Q: What does an estimate of Ce³⁺'s light (r²SCAN+U ΔSCF and a learned potential's force constants) give for Sr2Ca3Si2N6 [C2/m] (remark: in a strongly distorted host)?
A: The estimated Stokes shift of Ce³⁺ is 0.23 eV and the estimated width of each of Ce³⁺'s two emission bands at 300 K is 203 meV.

Q: What does an estimate of Ce³⁺'s light (r²SCAN+U ΔSCF and a learned potential's force constants) give for tetragonal Ba$_{3}$Sc$_{2}$O$_{5}$I$_{2}$ [I4/mmm, No. 139]?
A: The estimated Stokes shift of Ce³⁺ is 0.33 eV and the estimated width of each of Ce³⁺'s two emission bands at 300 K is 221 meV.

Q: What does an estimate of Ce³⁺'s light (PBEsol ΔSCF and a learned potential's force constants) give for KBa2Y(CN2)4 [P422]?
A: The estimated Stokes shift of Ce³⁺ is 0.39 eV and the estimated width of each of Ce³⁺'s two emission bands at 300 K is 263 meV.

Q: What does an estimate of Ce³⁺'s light (r²SCAN+U ΔSCF and a learned potential's force constants) give for orthorhombic strontium lutetium oxide [Pnma, No. 62]?
A: The estimated Stokes shift of Ce³⁺ is 0.31 eV and the estimated width of each of Ce³⁺'s two emission bands at 300 K is 233 meV.